- Hf3Zn4Al2 (C2/m): r2SCAN states at the Fermi level per eV per atom of its element (Hf 5d) 0.83, states at the Fermi level per eV per atom of its element (Zn 3d) 0.018, states at the Fermi level per eV per atom of its element (Al 3p) 0.14
- trigonal NaTlWCl6 (#163): r2SCAN+U+rVV10 energy above hull 61 meV/atom, density 3.94 g/cm³
- AgIrTe4 (P2/m): r2SCAN+rVV10 states at the Fermi level 0.27 per eV per atom
- trigonal Ti5TaAl2C4 (#164): AM05 volume 12.6 Å³/atom
- rhombohedral SrAg4Sb2 (#166), +2% uniaxial strain parallel to [11-20]: PBEsol density of states within about 0.2 eV of the Fermi level 0.162 states/eV per atom, energy relative to the unstrained cell 0.773 meV/atom, uniaxial stress, positive in tension 0.810 GPa
- cubic NpSn3 (#221), biaxially strained by +4.5% in the (001) plane: PBEsol+SOC net moment 0.00 μB/atom
- tetragonal Nb2RuSi2 (#127): r2SCAN interband ε2 (0.5 eV) 24, interband ε2 (0.75 eV) 44, interband ε2 (1 eV) 29, interband ε2 (1.25 eV) 23, interband ε2 (1.5 eV) 23, interband ε2 (2 eV) 25
- Ra2AgO3 (Immm): r2SCAN plasma frequency 2.51 eV, rms Fermi velocity 6.65 ×10⁵ m/s, resistivity times mean free path 51.9 ×10⁻¹⁶ Ω m², lowest plasma frequency 0.12 eV, highest plasma frequency 4.33 eV, resistivity times mean free path along best axis 17.4 ×10⁻¹⁶ Ω m²
- Ca2Ni4ZnAs3 (P-4m2): r2SCAN interband ε2 (0.5 eV) 58, interband ε2 (0.75 eV) 29, interband ε2 (1 eV) 22, interband ε2 (1.25 eV) 20, interband ε2 (1.5 eV) 16, interband ε2 (2 eV) 14
- YScCu2Ge2 (P-3m1): r2SCAN absorption of a small sphere in water (400 to 700 nm) 18 μm²/μm³, absorption of a small sphere in water (700 to 1350 nm) 4.8 μm²/μm³
- Fm-3m NaF(100) on Pnnm CaCl2(010), fit 2: r2SCAN+rVV10 with HSE06 band edges valence offset (film less substrate) -1.81 eV, conduction offset (film less substrate) -0.0168 eV
- CaCu5-type SrPt5: SCAN volume 18.0 Å³/atom; vs experiment: volume = 18.35 Å³/atom (diffraction)
- orthorhombic ordered CeTe0.5Se1.5 (#28): r2SCAN+rVV10 states at Fermi level with spin-orbit coupling 0.08 per eV per atom
- LaCdSbS (R-3m), on the lattice of LaZnSbS: PBEsol mean electron mass 0.17 m_e
- tetragonal Ba2Au3Sn4As (#115): r2SCAN volume 26.7 Å³/atom
- C10H22Cl6Ga2Se2 (P-1): r2SCAN+rVV10 shifted to the HSE06 gap refractive index at long wavelengths 1.73, electronic permittivity 2.98, refractive index at 589 nm 1.75, birefringence at long wavelengths 0.075, birefringence at 589 nm 0.081, Abbe number 39
- orthorhombic Y2CrNiSi4 (#59), (001) facet: r2SCAN surface energy 1.51 J/m2
- Rb4PaNp3O12 (C2/m): r2SCAN energy of formation -3.05 eV/atom
- trigonal Sc6PtTe2 (#157): r2SCAN+SOC density of states within about 0.4 eV of the Fermi level 0.987 states/eV per atom
- rhombohedral Mn2FeCr3O8 (#166), temp. 300 K: r2SCAN+U frequency below which heat is carried in 100 nm grains (50%) 105 cm-1, frequency below which heat is carried in 100 nm grains (90%) 268 cm-1
- rhombohedral SrBiMnFeO6 (#146): r2SCAN+SOC magnetic anisotropy constant -0.061 MJ/m³, magnetic anisotropy energy -0.022 meV per magnetic atom, spin magnetisation 0.80 T
- orthorhombic LaInS3 (#62): HSE06+SOC undoped Seebeck coefficient with scattering by density of states (900 K) -861 μV/K
- tetragonal Sr2MnSnO6 (#87): AK13 largest spin moment on one atom 2.900 μB
- BaW2P2 (I4/mmm): r2SCAN calculated band gap 0.00 eV
- CsAuUTe3 (Cmcm): r2SCAN+rVV10 energy above hull 0.0 meV/atom, cohesive energy 3.98 eV/atom, density 7.49 g/cm³
- tetragonal Rh4PdBe5 (#123): r2SCAN energy of formation -0.65 eV/atom
- orthorhombic HfWMn (#74): r2SCAN shear modulus 87.7 GPa, Young's modulus 227 GPa, Poisson ratio 0.29, density 14 g/cm³, hydrostatic bulk modulus 181 GPa, universal anisotropy index 0.20
- monoclinic Mn2Pd6Pt (#12): r2SCAN largest spin moment within a sphere 4.15 μB
- Y2Pt3Cu (R-3m), on the lattice of Y2Ru3Cu: HSE06 calculated band gap 0.00 eV
- MgZn2CdS3Se (Cm): vdW-DF-C09 hole mass (harmonic mean over directions) 0.390 m_e, energy of mixing from MgCd3S3Se and MgZn3S3Se in the Cm structure 6.168 meV/atom
- melt-quenched amorphous Si0.4N0.4O0.2, Ti incorporated on the Si site, site-averaged: HSE06 (remark: this method failed its lab check in oxides; a learned potential made the glass) effective correlation energy U (charge -1) 1.38 eV
- Sc3ZrIn4 (Pmma): r2SCAN states at the Fermi level 0.52 per eV per atom